crystal	symmetry	case	method	remark	result	measured
NbRuFe4	F-43m	-	DFT (PBEsol)	-	net magnetization 1.0 μB per atom	-
gold indium chromium sulfide (AuInCr4S8)	F-43m	-	DFT (r2SCAN)	-	C11 130 GPa; C12 75.0 GPa; C44 44.9 GPa	-
Y6AlGaCN	F-43m	-	WC	doubtful: it includes the strain energy of another functional's geometry	ΔH_mix relative to Y6AlGaN2 (Fm-3m) and Y6AlGaC2 (Fm-3m) -10.34 meV per atom	-
H2I3	Fdd2	-	hybrid DFT (HSE06)	-	bandgap calculated with spin–orbit coupling (SOC) 0.00 eV	-
intermetallic Y6Zn4GaSn	C2/m	-	DFT (r2SCAN)	-	lowest ω_opt(Γ) (< 0 if imaginary) 64.43 cm-1	-
HfAg	P4/nmm	-	DFT (LDA)	-	D(E) averaged from about 0.4 eV below to about 0.4 eV above E_F 0.516 states/eV per atom	-
In3GaAs4	Pmm2	-	hybrid DFT (HSE06)	-	calculated electronic band gap 0.5 eV	In0.75Ga0.25As (alloy, F-43m): band gap 0.57 eV (12 K, band-to-band photoluminescence peak)
titanium vanadium nitride (Ti6V6N11)	C2/m	double counting: following, bands: pbesol, kelvin: 600	PBEsol+DMFT at 600 K	-	magnetic-ion contribution to the states at the poorer edge of the DMFT gap (0 if there is no gap or a wide band sets it) 0.00 %	-
MnFe	Pm-3m	-	OFR2	-	cell volume per atom 11 Å3/atom	-
yttrium gallium aluminum nitride (YGa2AlN4)	Pm	-	PBEsol on HSE06 bands+SOC	-	electron mobility (directional average, 300 K) 661.9 cm² V⁻¹ s⁻¹; μ_h (300 K, directional average) 22.14 cm² V⁻¹ s⁻¹	-
gallium protactinium bromide (Ga2PaBr6)	R-3	-	r²SCAN+rVV10	-	Br 4p orbital occupancy per atom 5.2; occupied Br 4p band centre relative to the VBM -3.52 eV	-
KOH	R3m	-	DFT (PBEsol)	-	cell volume per atom 15 Å3/atom	KOH (P21/c): volume 14.04 Å³/atom (diffraction)
PrB2C2	P4/mbm	-	DFT (r2SCAN)	-	energy below which phonons contribute half of the electrical resistivity at 77 K 16 meV	-
Be2Si2As3P	C2	Al_Si, in the growth that favours it most	r²SCAN with HSE06 band edges	-	E_form (E_F at midgap) 0.12 eV	-
intermetallic Y2Pd5Cu5	Pmmm	-	DFT (r2SCAN)	-	imaginary part of the interband dielectric function at 3 eV 11; imaginary part of the interband dielectric function at 5 eV 6.2	-
PbSb2Te4	R-3m	-	strained cells' levels (r²SCAN, without spin-orbit coupling)	-	valence-band deformation potential 6.0 eV	-
KHTeO3	P-1	-	DFT (r2SCAN)	-	cell volume per atom 17 Å3/atom	-
PtGeS	Pca21	-	HLE17	-	average electron effective mass 0.17 m_0	-
intermetallic CaCoIr2Ga4	R-3m	-	DFT (r2SCAN)	-	electric field gradient V_zz at Ca -0.38 ×10²¹ V/m²; magnitude of C_Q(Ca) 0.373 MHz; highest nuclear quadrupole resonance frequency of calcium 0.080 MHz; electric field gradient V_zz at Co 0.46 ×10²¹ V/m²; η_Q(Co) 0.68	-
DyPS4	I41/acd	As on S's site, site 32g at 0.09 0.11 0.0	r²SCAN with HSE06 band edges	further charges may be stable	emission linewidth at room temperature for electron capture by the 0 charge state 0.55 eV	-
NiSiTe	Pca2_1	-	HSE06+SOC	-	σ_cc/τ at zero doping and T = 300 K 38 ×10¹⁸ per Ω m s; σ_cc/τ at zero doping and T = 600 K 43 ×10¹⁸ per Ω m s; σ_cc/τ at zero doping and T = 900 K 50 ×10¹⁸ per Ω m s	-
epsilon-InSe	-	+1.5% uniaxial strain along [11-20], other dimensions held	MACE-MPA-0+D3(BJ) (machine-learned potential)	-	strain-induced change in total energy 1.352 meV per atom; uniaxial stress σ (positive in tension) 0.937 GPa	-
Mg(VO)2(PO4)2	P21/c	-	r²SCAN+U	-	largest phonon frequency in the Brillouin zone 1204 cm-1; zone-center wavenumber ν_LO of the highest longitudinal mode 1204 cm-1; average phonon wavenumber 494 cm-1; Debye temperature from the mean lattice vibrational frequency 948 K; largest gap in the phonon spectrum 149 cm-1; zero-point energy 91.9 meV per atom	-
MgAu6Zn5	Immm	-	DFT (r2SCAN)	-	Au 5d orbital occupancy per atom 9.8; occupied Au 5d band center relative to the Fermi level -5.15 eV; Zn 3d orbital occupancy per atom 10; occupied Zn 3d band center relative to the Fermi level -7.91 eV	-
intermetallic La2AuAg3	Pmm2	at 3 GPa	DFT (r2SCAN)	-	lowest ω_opt(Γ) (< 0 if imaginary) 54.58 cm-1	-
film of rock-salt magnesium oxide (100) on cubic YNiBi(110), coincidence cell 2	-	-	r²SCAN+rVV10	-	work of separation (WoS) 0.633 J m-2; minimum distance across the interface d_min 2.35 angstrom; interface dipole potential step ΔV -1.31 eV	-
H4ZnO2F2	C2/m	-	vdW-DF	-	calculated direct band gap 4.511 eV	-
barium copper arsenide (BaCu2As4)	Fddd	-	DFT (r2SCAN)	-	formation enthalpy -0.5 eV atom⁻¹	-
cobalt manganese platinum oxide (CoMnPtO6)	P-31c	-	r²SCAN+U	-	net magnetization 0.2 μB per atom	-
NaGaTe2	I4/mcm	-	DFT (r2SCAN)	-	lowest ω_opt(Γ) (< 0 if imaginary) 55.14 cm-1	-
lutetium thorium germanide (LuThGe2)	Cmcm	-	DFT (r2SCAN)	-	density 9.20 g/cm^3; formation energy with respect to competing phases 34 meV per atom; E_coh per atom 5.35 eV atom⁻¹; D(E_F) 0.36 per eV per atom	-
Sr2Pt8Ge	Amm2	-	DFT (r2SCAN)	-	electric field gradient V_zz at Sr 2.77 ×10²¹ V/m²; η_Q(Sr) 0.66; magnitude of C_Q(Sr) 20.4 MHz; highest nuclear quadrupole resonance frequency of strontium 3.28 MHz; electric field gradient V_zz at Ge -8.47 ×10²¹ V/m²; η_Q(Ge) 0.55	-